Calculated properties

crystal, symmetry, system, method, remark, result, experimental value
barium zincate, Pna21, -, r2SCAN meta-GGA, has imaginary modes; without LO-TO splitting, top zone-centre optical mode 592 cm-1, -
trimanganese silicide, Pm-3n, -, DFT (PBEsol), -, magnetic moment per atom 0.4 μ_B/atom, -
ZnLu2O4(311) surface, C2/m, ZnO (out of ZnO4) termination above 3 O (out of ZnO4) and 2 Lu, r2SCAN meta-GGA, -, surface formation energy 1.2 J m⁻², -
AlPt6Ta, P4/mmm, -, r2SCAN-L, -, mean density of states in a window of roughly ±0.2 eV centred on EF 0.189 states/eV per atom, -
CaLaCo4, R3m, -, r2SCAN meta-GGA, -, minimum Co–Co interatomic distance 2.49 Å; first-neighbor distance r(Ca–Co) 2.96 Å; first-neighbor distance r(La–Co) 2.96 Å, -
Fe3Ni7, C2/m, -, MEAM (force field), -, volume 11 Å3/atom, -
CsZnI3, Cmc21, at 6 GPa, HSE06 hybrid DFT, -, computed smallest direct gap 3.658 eV, -
ZnPt9Mg2, P4/mmm, -, r2SCAN meta-GGA, -, DOS at the Fermi level 0.92 per eV per atom, -
AlP (110) [F-43m]/Sn2S3 (101) [Pnma] junction, -, -, r2SCAN+rVV10 with HSE06 band edges, -, valence band offset of AlP with respect to Sn2S3 -0.535 eV; conduction band offset of AlP with respect to Sn2S3 0.506 eV, -
MnAgCsBr4, P21/m, -, r2SCAN+U+rVV10, -, magnetic moment per atom 0.0 μ_B/atom, -
hcp Ho, P63/mmc, "(0001) surface, ending in Ho over Ho", r2SCAN meta-GGA, -, workfunction 3.6 eV, "Ho (P63/mmc): work function = 3.22 eV (polycrystal, experimental value quoted from Rare Earth Metals and Alloys)"
RbZr2(PO4)3, R-3c, interstitial Zr, r2SCAN with HSE06 band edges, further charges may be stable, FWHM at 300 K of the luminescence from electron capture by a centre of charge +4 0.71 eV, -